Simulation summary

K3Si(NO3)F6 (P63/mmc); HSE06 hybrid DFT; high-frequency relative permittivity 2.01; refractive index n 1.42; n_max − n_min 0.077; optical reflectivity at photon energies below Eg 0.030; electronic polarizability 11.6 Å³ per formula unit
SiSn (P63mc), +2% biaxial strain in the (0001) plane; HSE06 hybrid DFT; min. optical phonon freq. at Γ (imag. as negative) 30.98 cm⁻¹
ordered LiMg1.5Cd0.5Au (P-4m2); r2SCAN meta-GGA; reflectance at 450 nm 18 %; reflectance at 550 nm 81 %; reflectance at 633 nm 88 %; reflectance at 650 nm 88 %
MnSnF4 (P-1), (1-10) surface, ending in half a plane of Sn2F2 over F, from the bulk band edges; r2SCAN+U; surface ionization potential 6.09 eV
BaNbRhAs2 (I-4m2); r2SCAN meta-GGA; As 4s orbital occupancy per atom 1.6; barycentre of the filled part of the As 4s band referenced to the Fermi energy -11.63 eV; As 4p orbital occupancy per atom 4.0; barycentre of the filled part of the As 4p band referenced to the Fermi energy -3.79 eV
P63/mmc TlInS2(0001) on P63/mmc MoSe2(0001); r2SCAN+rVV10; work of separation 0.21 J m-2; smallest cross-interface atomic separation 3.52 Å; interfacial dipole energy -0.11 eV
kappa-phase Zr9Mo4Co; r2SCAN meta-GGA; vibrational Helmholtz free energy at 50 K 28 meV atom⁻¹; vibrational Helmholtz free energy at 100 K 24 meV atom⁻¹; vibrational Helmholtz free energy at 200 K 4 meV atom⁻¹; vibrational Helmholtz free energy at 298 K -27 meV atom⁻¹; vibrational Helmholtz free energy at 600 K -165 meV atom⁻¹; vibrational Helmholtz free energy at 1000 K -409 meV atom⁻¹
Fe2Pd2Al (R-3m), on the lattice of Fe2Co2Al; PBEsol+DMFT; largest persistent d-electron local moment in the paramagnet 2.119 μB; largest instantaneous d-shell magnetic moment 2.480 μB
TiTaNb2 (P4/mmm); r2SCAN meta-GGA; ⟨V_Bader⟩(Ti) 12.8 Å³; ⟨V_Bader⟩(Ta) 19.2 Å³; ⟨V_Bader⟩(Nb) 19.8 Å³
ScOF (Pmn21), temperature: 300; r2SCAN meta-GGA; max. principal κL (300 K, BTE, r2SCAN) 10.13 W/mK; directionally averaged lattice thermal conductivity κl at 300 K for a monoisotopic composition (Peierls–Boltzmann equation, r2SCAN) 8.38 W/mK; four-phonon contribution to the total scattering rate of heat-carrying phonons at 300 K (BTE, r2SCAN) 6.2 %; thermal-conductivity-weighted median phonon mean free path at 300 K from r2SCAN BTE calculations 7.6 nm; aa component of the lattice thermal conductivity tensor at 300 K (BTE with r2SCAN force constants) 9.23 W/mK; BTE-calculated b-direction phonon thermal conductivity κph at 300 K in r2SCAN 5.77 W/mK
I-42d AgAlS2(101) on Pm-3m SrZrO3(100); r2SCAN+rVV10; work of separation 1.52 J m-2; smallest cross-interface atomic separation 1.76 Å; interfacial dipole energy 2.44 eV
YAG (Y3Al5O12) (Ia-3d); optB86b-vdW; ΔHf -3.49 eV per atom [experiment: formation enthalpy = -7177 kJ/mol (298 K, calorimetry)]
InAuI2 (C2/m); B1WC; calculated band gap 0.79 eV
α-quartz SiO2 (P3221), interstitial Li; PBE0 (remark: the host may rearrange around Li_i(-1)); charge-state transition level (-/+) referenced to the VBM 7.16 eV
Li3Bi2ScS6 (C2/m); r2SCAN shifted to the HSE06 gap + spin-orbit coupling; refractive index in the long-wavelength limit 2.95; high-frequency relative permittivity 8.69; index of refraction at 589 nm 3.49; long-wavelength birefringence 0.270; birefringence (λ = 589 nm) 0.545; direct optical absorption onset E_onset at 1 μm⁻¹ 2.26 eV
Lu2ZrO5 (Cmcm), O-site vacancy, site 8f at 0 0.05 0.62, in the growth that favours it most; r2SCAN with HSE06 band edges; formation energy at the VBM for charge state +2 -5.81 eV; formation energy at the VBM for charge state +1 -2.72 eV; formation energy at the VBM for charge state 0 1.39 eV; formation energy at the VBM for charge state -1 6.61 eV; formation energy at the VBM for charge state -2 12.49 eV